Computed values

* Na2BaTe in I4/mmm: r2SCAN+rVV10 (remark: the magnetic order is undecided) maximum magnetic moment on an individual atom 0.04 Bohr magnetons, saturation magnetization 0.02 T, magnitude of the spin polarization at the Fermi level 5 %
* LiCa7Ge3H3 in Pnma, interstitial Ge: r2SCAN with HSE06 band edges ZPL (e⁻ capture at q = +1) 0.92 eV, structural relaxation energy after a defect of charge +1 captures an electron 0.24 eV, avg. phonon energy (e⁻ capture at q = +1) 33 meV, lower bound on the HR factor for electron capture at charge +1 7.4, classical energy barrier to non-radiative electron capture by the defect in charge state +1 0.47 eV, emission peak energy for radiative electron capture in charge state +1 0.68 eV
* SnCuSm in P6<sub>3</sub>/mmc, No. 194: r²SCAN ε″ (interband, 0.5 eV) 10, ε″ (interband, 0.75 eV) 18, ε″ (interband, 1 eV) 53, ε″ (interband, 1.25 eV) 27, ε″ (interband, 1.5 eV) 25, ε″ (interband, 2 eV) 11
* Ni<sub>2</sub>NbTaB<sub>2</sub> in Amm2, No. 38: r²SCAN average Bader volume per Ta atom 12.0 Å³, average Bader volume per Nb atom 11.9 Å³, average Bader volume per Ni atom 12.4 Å³, average Bader volume per B atom 8.7 Å³
* 3R-silver gallate: r2SCAN+rVV10 average volume per atom 11.9 Å3/atom; vs observed: AgGaO2 (Pna21): volume = 13.59 Å³/atom (293 K, diffraction)
* AgC2N5 in P21/c: r2SCAN shifted to the HSE06 gap zero-frequency electronic refractive index 1.88, high-frequency dielectric constant ε<sub>∞</sub> 3.55, index of refraction at 589 nm 1.93, long-wavelength birefringence 0.519, birefringence at 589 nm 0.566, Abbe coefficient 27
* FeCu<sub>2</sub>F<sub>6</sub> in P2<sub>1</sub>, No. 4: r2SCAN+U theoretical density 4.68 g/cm^3, energy relative to competing phases 20 meV atom⁻¹
* Y2RuIr in P4/mmm: r²SCAN yttrium electric field gradient (V<sub>zz</sub>) 0.28 ×10²¹ V/m², asymmetry parameter of the electric field gradient at Y 0.00, ruthenium electric field gradient (V<sub>zz</sub>) 1.88 ×10²¹ V/m², asymmetry parameter of the electric field gradient at Ru 0.00, absolute value of eQV_zz/h at the ruthenium nucleus 21.0 MHz, highest nuclear quadrupole resonance frequency of ruthenium 6.29 MHz
* Cr(110) on YTaO4(010) (M′-fergusonite structure): r2SCAN+rVV10 (remark: this method failed a lab check: a work of adhesion's change between two substrates) W<sub>sep</sub> 1.57 J/m2, min(W<sub>sep</sub>, 2γ_metal) 1.57 J/m2, contact angle θ 120 degrees
* Cd<sub>2</sub>Ge<sub>2</sub>As<sub>3</sub>P(100) in C2, No. 5, top layer half a layer of As, then CdGe, from the bulk band edges: HSE surface ionization potential (IP) 5.29 eV
* ZnMgS<sub>2</sub> in Pmn2<sub>1</sub>, No. 31: r2SCAN+rVV10 phononic thermal conductivity κ<sub>ph</sub> parallel to the crystallographic a axis at 300 K from the BTE at the r2SCAN level 17.45 W/m·K, κ<sub>lat</sub>,b (300 K, BTE, r2SCAN) 12.55 W/m·K, κ<sub>ph</sub> ∥ c (300 K, BTE, r2SCAN) 14.89 W/m·K, phonon mean free path at 50% cumulative lattice thermal conductivity at 300 K (BTE, r2SCAN) 126.9 nm, direction-averaged phonon thermal conductivity of the isotopically pure crystal at 300 K from the Boltzmann transport equation with r2SCAN 15.55 W/m·K, four-phonon (4ph) share of scattering among the phonons responsible for heat transport at 300 K from the Peierls–Boltzmann equation in r2SCAN 9.0 %
* BiAuCa in F-43m, No. 216, Mn at infinite dilution: r2SCAN+rVV10 (remark: it replaces Ca; with a chemical potential of -2.34 eV for the replaced atom) impurity solution energy relative to its pure element 0.06 eV